Crystal & Symmetry & System & measured & Functional & Remark & Result \\
\hline
HfIrBe & P-62m & - & - & DFT-r2SCAN & - & cell volume per atom 14 A^3/atom \\
TiPN₃ & C2/m, #12 & - & - & DFT-r2SCAN & - & calculated band gap 0.6 eV \\
BaOs₂B₂ & I4/mmm, #139 & - & - & r²SCAN+rVV10 & - & solar absorptivity of a planar surface 61 %; LSPR quality factor −ε′/ε″ (λ = 633 nm) 0.00; reflectance R at λ = 633 nm 34 %; light transmittance τv of a layer of thickness 10 nm under daylight illumination 42 %; polarization-dependent reflectance difference (633 nm) 4 points; ratio of the second-largest to the largest principal plasma energy 1 \\
ZnBe₂N₂ & P3̄m1, #164 & - & - & DFT-PBEsol & - & ρ 4.47 g/cm^3 \\
SnS₂O₆F₂ & P2₁/c, #14 & - & volume = 14.92 Å³/atom (diffraction) & r²SCAN+rVV10 & - & cell volume per atom 14 A^3/atom \\
CaCd₂P₂ & P3̄m1, #164 & +2.4% equibiaxial strain in (0001) & - & PBE+D4 & - & strain energy Es 10.61 meV per atom; direction-averaged in-plane stress σip (positive for tension) 3.062 GPa \\
C15 ZrMo₂ & Fd3̄m, #227 & - & - & DFT-PBEsol & - & e-ph coupling constant 0.294; electron MFP at 300 K 9.428 nm \\
Sr2FeO3 & Immm & - & - & DFT-r2SCAN & - & net magnetization 0.0 μB per atom \\
WSiC₂ & P3m1, #156 & -3.6% equibiaxial strain in (0001) & - & DFT-r2SCAN & doubtful: it includes the strain energy of another functional's geometry & strain energy Es 62.87 meV per atom \\
CaC2-type BaO₂ & - & - & volume = 16.52 Å³/atom (diffraction) & DFT-HSE06 & - & cell volume per atom 17 A^3/atom \\
Cs₂Se₂ & P6̄2m, #189 & - & - & an optimally tuned hybrid with spin-orbit coupling & - & calculated band gap 3.3 eV \\
K3AuH5 & I4/mcm & - & - & DFT-PBEsol & - & net magnetization 0.0 μB per atom \\
YScS2 & R-3m & - & - & DFT-PBEsol & - & phonon contribution to the resistivity at T = 300 K along the best-conducting axis 22.85 μΩ cm; resistivity anisotropy ρ_max/ρ_min 1.09; phonon-limited electrical resistivity at 77 K from the Ziman formula 3.84 μΩ cm; temperature coefficient of resistivity (TCR) due to electron-phonon scattering at 300 K 0.36 % per K; electron mean free time in the Drude model at 300 K 4.9 fs; PBEsol plasma energy 6.41 eV \\
InGaZnO₄ & R3m, #160 & neutral O vacancy (V_O) (next to 1 Ga and 3 In), supercell size: 28 atoms & - & HSE06@PBE & - & calculated gap between the highest occupied and lowest unoccupied levels 1.173 eV \\
LiBC & P6₃/mmc, #194 & - & - & Pollmann-Büttner model on r²SCAN, with the ions' screening, across the indirect gap & - & indirect exciton binding energy including ionic screening 0.0093 eV \\
A-La₂O₃ & - & +1.2% equibiaxial strain in (0001) & - & PET-OMat-S (machine-learned potential) & - & strain energy Es 3.104 meV per atom; direction-averaged in-plane stress σip (positive for tension) 2.431 GPa \\